At the DFT-r2SCAN level, trigonal MnTiN$_{2}$ (space group P3m1) shows a mean atomic volume of 10.6 Å^3/atom.
At the r²SCAN+rVV10 level, orthorhombic CaPdAs$_{2}$ (space group Cmcm) shows a mass density of 5.66 g/cm^3, an E$_{coh}$ of 4.02 eV/atom and a density of states at the Fermi level of 0.096 per eV per atom.
At the rev-vdW-DF2 level, a two-dimensional crystal of rhombohedral PbSi$_{3}$C$_{3}$Sn (space group R3m) (1 layer) shows an energy of cleavage of 0.46 J m-2.
Experimentally, CdO (Fm-3m) at ambient pressure has a smallest direct gap of 2.28 eV (100 K, thermoreflectance). At the DFT-r2SCAN level, monteponite (cadmium monoxide) (at 2 GPa) (remark: doubtful: the gap is so narrow that the bands may be crossed or inverted) shows a computed lowest direct bandgap of 1.413 eV.
At the HSE06+D3 level, tetragonal Pb$_{2}$HfO$_{6}$ (space group P4$_{2}$/mnm) shows a ΔE$_{f}$ of -1.73 eV/atom.
According to DFT-PBEsol, trigonal Pd$_{2}$AgH$_{2}$ (space group P3m1) has a ξ$_{0}$ (clean limit) of 6206 nm, a product λ⟨ω²⟩ of EPC constant and mean square phonon frequency of 1423 meV², a clean-limit London penetration depth of 34 nm and an Allen–Dynes logarithmic average frequency of 17.1 meV.
At the DFT-r2SCAN level, orthorhombic SnHfO$_{4}$ (space group Cmmm) (on the lattice of SnGeO4) shows a computed VBM–CBM gap of 4.01 eV.
According to DFT-PBEsol, B6O (space group R-3m) (-3% biaxial strain in the (0001) plane) has a lowest zone-center optical phonon frequency (negative if imaginary) of 374.6 cm⁻¹, a lattice thermal conductivity (κ$_{xx}$ + κ$_{yy}$ + κ$_{zz}$)/3 at room temperature of 283.6 W/m-K, a basal-plane (⊥ c) lattice thermal conductivity at room temperature of 317.1 W/m-K, a c-axis component of the lattice thermal conductivity tensor at room temperature of 216.7 W/m-K and a directionally averaged lattice thermal conductivity at room temperature without isotope scattering of 325.4 W/m-K.
At the DFT-r2SCAN level, PbSb2O6-type strontium metaantimonate (space group P-31m) shows a net magnetization of 0.00 μB per atom.
At the DFT-HSE06 level, Cs2FeF6 (space group I4/mmm) shows a mean atomic volume of 21.0 Å^3/atom.
At the r²SCAN+rVV10 level, orthorhombic Tl$_{3}$NbO$_{4}$ (space group Imm2) shows a net magnetization of 0.00 μB per atom.
At the DFT-r2SCAN level, NaAlSiO4 (space group P1) shows a high-frequency dielectric constant ε$_{∞}$ of 2.28.